Computed values

When Li2BiIO6 in R-3 is calculated with r2SCAN, the E_hull is 13 meV per atom, the cohesive energy per atom is 3.59 eV per atom, the density is 6.10 g/cm3 and the formation energy with SOC is -1.148 eV per atom.
We ran r2SCAN on Hf5P6 in C2/m and found that its worst-axis resistivity scaling figure of merit ρ0 × λ is 20.3 ×10⁻¹⁶ Ω m².
When Fe4O5 in Cmcm is calculated with r2SCAN+U, the average volume per atom is 10.0 Å3/atom. In experiments on Fe4O5 (Cmcm), the volume is 9.94 Å³/atom (diffraction).
When P substituting for S (site 2 of 5) in Sn2Pt2S5Se3 in Pm (1 in 10) is calculated with r2SCAN+D3(BJ), the calculated electronic gap between occupied and empty levels is 0.147 eV.
We ran r2SCAN+rVV10 on RbKS in Pnma and found that its E(VB) − E(VB−1) is 0.00 eV.
When the YIr2–α-Ga2O3 (11-20) interface is calculated with r2SCAN with HSE06 band edges (remark: this method failed its lab check), the electron Schottky barrier is 0.92 eV and the hole Schottky barrier is 3.70 eV.
We ran LAK on MoAl2 in Cmcm and found that its average volume per atom is 15.3 Å3/atom.
When CaW2O6 in Pnma is calculated with HSE06, the net spin moment is 0.11 μB/atom.
We ran r2SCAN on Sc4BiSb2 in I-42d and found that its net magnetization is 0.20 T and its P(EF) is 64 %.
When Al2(CN2)3 in R-3c is calculated with r2SCAN+rVV10, the bulk modulus K is 114 GPa.
We ran r2SCAN with spin–orbit coupling on holes in LiAlGe in F-43m (remark: The undoped crystal's own electrons and holes change the coefficient by 10 μV/K or more up to 10¹⁸ per cm³ at 300 K, up to 10¹⁹ at 600 K and up to 10²⁰ at 900 K, and the second set's often at heavier doping and lower temperature too. Those values hang on the gap, and on giving electrons and holes the same relaxation time. r2SCAN usually makes a gap too narrow. HSE06 gives these bands a gap of 0.35 eV) and found that its thermoelectric power at 600 K and a carrier density of 1e+18 cm⁻³ is 55 uV/K, its thermoelectric power at 600 K and a carrier density of 1e+19 cm⁻³ is 264 uV/K, its thermoelectric power at 600 K and a carrier density of 1e+20 cm⁻³ is 179 uV/K and its thermoelectric power at 600 K and a carrier density of 1e+21 cm⁻³ is 59 uV/K.
We ran r2SCAN on Ca8CuZn2 in C2/m and found that its average QTAIM atomic volume of Ca is 20.3 Å³, its average QTAIM atomic volume of Cu is 62.9 Å³ and its average QTAIM atomic volume of Zn is 60.3 Å³.
We ran r2SCAN-L on alpha-cristobalite-like carbon dioxide in P4_12_12 and found that its average volume per atom is 7.6 Å3/atom. As measured, CO2 (Pa-3) has a volume of 14.82 Å³/atom (150 K, diffraction).
When CuSnPAs in I212121 is calculated with PET-OMat-S (machine-learned potential), the polycrystalline shear modulus in the Voigt-Reuss-Hill approximation is 16.98 GPa, the Hill Young's modulus EH is 46.91 GPa, the Poisson's ratio (Hill) is 0.381, the speed of sound (longitudinal, polycrystalline) is 4.129 km/s, the transverse wave speed cT in a polycrystalline solid is 1.809 km/s and the Debye temperature from elastic constants is 213.7 K.
When InRh4Te8 in F-43m is calculated with r2SCAN+rVV10, the number of electrons in occupied 5s states per In atom is 1.2, the EF-referenced center of mass of the occupied In 5s partial DOS is -6.33 eV, the number of electrons in occupied 5p states per In atom is 1.8, the number of electrons in occupied 4d states per Rh atom is 8.3, the EF-referenced center of mass of the occupied Rh 4d partial DOS is -2.57 eV and the number of electrons in occupied 5s states per Te atom is 1.8.
When BaSr2LaPd in P4/mmm is calculated with r2SCAN, the number of electrons in occupied 5p states per Ba atom is 6.0, the EF-referenced center of mass of the occupied Ba 5p partial DOS is -14.72 eV, the number of electrons in occupied 5d states per La atom is 2.4, the EF-referenced center of mass of the occupied La 5d partial DOS is -1.17 eV, the number of electrons in occupied 4f states per La atom is 0.1 and the EF-referenced center of mass of the occupied La 4f partial DOS is -2.23 eV.
When Na2Si9P2 in P-4m2 is calculated with r2SCAN+rVV10, the ΔHf is -0.12 eV per atom.
We ran PET-MAD-S 1.6 (machine-learned potential) on Ga6BAs7 in R3m (on the lattice of Al6BAs7) and found that its lowest zone-centre optic mode frequency (negative when imaginary) is 36.93 cm-1.
We ran r2SCAN+rVV10 on non-crystalline silicon boron potassium oxide (B/(Si+B+K) = 0.3, K/(Si+B+K) = 0.2) (remark: a learned potential made the glass; this method failed its lab check; its conductivities tend to be low) and found that its Allen–Feldman thermal conductivity κAF at T = 100 K is 0.341 W/m-K, its Allen–Feldman thermal conductivity κAF at T = 150 K is 0.450 W/m-K, its Allen–Feldman thermal conductivity κAF at T = 200 K is 0.528 W/m-K, its Allen–Feldman thermal conductivity κAF at T = 250 K is 0.586 W/m-K, its Allen–Feldman thermal conductivity κAF at T = 400 K is 0.695 W/m-K and its Allen–Feldman thermal conductivity κAF at T = 500 K is 0.738 W/m-K.
When a Ti_Hf-V_Hf pair in hafnium orthosilicate in I4_1/amd is calculated with r2SCAN (remark: Ti_Hf–v_Hf(-4) may not be converged; Ti_Hf–v_Hf(-5) may not be converged), the (4-/5-) charge transition level above the VBM is 5.10 eV.
When Ba2CuZn3 in Fmmm is calculated with r2SCAN, the ΔHf is -0.14 eV per atom.
When SmOs2B2 in Fddd is calculated with r2SCAN, the C44 is 45.1 GPa, the C55 is 54.1 GPa and the C66 is 98.6 GPa.
We ran r2SCAN on Ti8C3ON4 in R-3m and found that its average volume per atom is 9.8 Å3/atom.
When AgH3F6 in P-1 is calculated with r2SCAN+rVV10, the valence-band density-of-states effective mass is 5.8 m_e, the valence band effective density of states Nv at 300 K is 3.5e+20 per cm³ and the E(VB) − E(VB−1) is 0.30 eV.